Calculated properties

Task: estimate the PBEsol result for Rh3Mg2In in P-3m1.
Answer: mean linear thermal expansion coefficient at 300 K 10.55 10⁻⁶/K, mean Grüneisen parameter at 300 K 1.822, heat capacity at constant pressure at 300 K 142.56 J/(mol K) and entropy at 298.15 K 185.76 J/(mol K)

Task: estimate the PET-OMAD-S (machine-learned potential) result for scheelite-type hafnium germanate (HfGeO4).
Answer: mean linear thermal expansion coefficient at 300 K 4.859 10⁻⁶/K, mean Grüneisen parameter at 300 K 1.117, heat capacity at constant pressure at 300 K 109.62 J/(mol K) and entropy at 298.15 K 102.66 J/(mol K)

Q: What does r2SCAN give for PbSiO4 in C2221?
A: The mean linear thermal expansion coefficient at 300 K is 21.89 10⁻⁶/K, the mean Grüneisen parameter at 300 K is 0.491, the heat capacity at constant pressure at 300 K is 105.84 J/(mol K) and the entropy at 298.15 K is 127.98 J/(mol K).

Task: estimate the PBEsol result for zinc-blende GaSb in F-43m (at 1 GPa).
Answer: mean linear thermal expansion coefficient at 300 K 5.399 10⁻⁶/K, mean Grüneisen parameter at 300 K 0.654, heat capacity at constant pressure at 300 K 47.62 J/(mol K) and entropy at 298.15 K 76.82 J/(mol K)
Measurements on GaSb (F-43m) at ambient pressure find a Grüneisen parameter of 0.75 (high-temperature value, thermal expansion) and a heat capacity of 48.5 J/(mol K) (298.15 K). Measurements on GaSb (zincblende, F-43m) at ambient pressure find a linear thermal expansion coefficient of 6.02 10⁻⁶/K (300 K) and a standard entropy of 75 J/(mol K) (298 K).

Task: estimate the PET-OMAD-S (machine-learned potential) result for rock salt sodium hydride (NaH) (remark: doubtful).
Answer: mean linear thermal expansion coefficient at 300 K 45.95 10⁻⁶/K, mean Grüneisen parameter at 300 K 1.450, heat capacity at constant pressure at 300 K 36.70 J/(mol K) and entropy at 298.15 K 39.28 J/(mol K)
Experimentally, it has a linear thermal expansion coefficient of 64 10⁻⁶/K (300 to 673 K), a heat capacity of 36 J/(mol K) (298 K) and a standard entropy of 40 J/(mol K) (298.15 K, evaluated compilation).

Q: What does r2SCAN give for wurtzite cadmium selenide (CdSe)?
A: The mean linear thermal expansion coefficient at 300 K is 3.824 10⁻⁶/K, the mean Grüneisen parameter at 300 K is 0.428, the heat capacity at constant pressure at 300 K is 48.24 J/(mol K) and the entropy at 298.15 K is 86.66 J/(mol K).
As measured, it has a linear thermal expansion coefficient of 3.8 10⁻⁶/K (300 K), a heat capacity of 49.4 J/(mol K) (wurtzite, 300 K) and a standard entropy of 86.5 J/(mol K) (α, 298 K).

Q: What does PET-OMAD-S (machine-learned potential) give for rock salt barium selenide (BaSe)?
A: The mean linear thermal expansion coefficient at 300 K is 14.99 10⁻⁶/K, the mean Grüneisen parameter at 300 K is 1.511, the heat capacity at constant pressure at 300 K is 50.00 J/(mol K) and the entropy at 298.15 K is 93.38 J/(mol K).
As measured, it has a standard entropy of 90.8 J/(mol K) (B1, 298.15 K).

Q: What does PET-OMAD-S (machine-learned potential) give for CuPd2Sn in P4/mmm?
A: The mean linear thermal expansion coefficient at 300 K is 15.86 10⁻⁶/K, the mean Grüneisen parameter at 300 K is 2.745, the heat capacity at constant pressure at 300 K is 100.24 J/(mol K) and the entropy at 298.15 K is 156.76 J/(mol K).

Q: What does LDA give for rock-salt InP in Fm-3m?
A: The mean linear thermal expansion coefficient at 300 K is 16.90 10⁻⁶/K, the mean Grüneisen parameter at 300 K is 2.237, the heat capacity at constant pressure at 300 K is 49.94 J/(mol K) and the entropy at 298.15 K is 73.22 J/(mol K).
As measured, InP (F-43m) has a Grüneisen parameter of 0.6 (high-temperature value, thermal expansion) and a standard entropy of 59.8 J/(mol K) (298.15 K, evaluated compilation). As measured, InP (zincblende, F-43m) has a linear thermal expansion coefficient of 4.5 10⁻⁶/K (298 K) and a heat capacity of 45.2 J/(mol K) (300 K).

Task: estimate the PBEsol result for zinc blende gallium nitride (GaN).
Answer: mean linear thermal expansion coefficient at 300 K 3.869 10⁻⁶/K, mean Grüneisen parameter at 300 K 0.843, heat capacity at constant pressure at 300 K 35.60 J/(mol K) and entropy at 298.15 K 32.90 J/(mol K)
When GaN (P63mc) is measured, the heat capacity is 35.4 J/(mol K) (single crystal, 298 K, DSC) and the standard entropy is 36.4 J/(mol K) (at 298 K, by low-temperature heat-capacity calorimetry). When GaN (hexagonal, P63mc) is measured, the linear thermal expansion coefficient is 5.59 10⁻⁶/K.

Task: estimate the PBEsol result for magnesium oxide (MgO) in Cmc21.
Answer: mean linear thermal expansion coefficient at 300 K 4.551 10⁻⁶/K, mean Grüneisen parameter at 300 K 0.562, heat capacity at constant pressure at 300 K 36.56 J/(mol K) and entropy at 298.15 K 30.08 J/(mol K)
Experimentally, MgO (Fm-3m) has a linear thermal expansion coefficient of 13.5 10⁻⁶/K (approximate), a Grüneisen parameter of 1.6 and a standard entropy of 26.95 J/(mol K) (298 K, microcrystal). Experimentally, MgO (periclase, Fm-3m) has a heat capacity of 37.8 J/(mol K) (300 K).

Task: estimate the r2SCAN result for LuInP2O8 in I-4m2.
Answer: mean linear thermal expansion coefficient at 300 K 5.151 10⁻⁶/K, thermal expansion coefficient across the c axis at 300 K 5.395 10⁻⁶/K, thermal expansion coefficient along the c axis at 300 K 4.662 10⁻⁶/K, mean Grüneisen parameter at 300 K 0.982, heat capacity at constant pressure at 300 K 199.6 J/(mol K) and entropy at 298.15 K 193.6 J/(mol K)